Simulation summary

Compound, Space group, System, experiment, Theory, Calculated energy band gap [eV]
Cd3Sn3Se5Te, "C2/m, No. 12", -, -, PBEsol, 0.00
AgAlS2, "P3m1, No. 156", +1.5% biaxial strain in the (0001) plane, "unstrained AgAlS2 (chalcopyrite, I-42d): band gap = 3.13 eV", WC, 1.79
Sc2In2Al3N7, "Cm, No. 8", -, -, PBEsol, 1.81
Rh2Te3, "R-3c, No. 167", -, -, r2SCAN, 0.00
Na2GaI3, "Immm, No. 71", -, -, LDA, 2.30
Cu3AsS4, "I-42m, No. 121", +2% uniaxial strain along [100], unstrained Cu3AsS4 (I-42m): band gap = 1.2 eV, BEEF-vdW, 0.00
Y3RuO7, C2221, -, -, HSE06, 2.33
BaAuGa2Ge, "I4mm, No. 107", -, -, r2SCAN, 0.00
TaPd3 (10-11) surface, "P63/mmc, No. 194", 13.2 Å film, -, HSE06, 0.00
MgZnSi2O6, "C2/c, No. 15", -, -, HSE06, 6.01
YMn2Sn2, Fmmm, -, -, r²SCAN+rVV10, 0.00
Pb2Bi2Se5, "P-3m1, No. 164", start: r²SCAN, -, GW (G₀W₀@r²SCAN), 0.77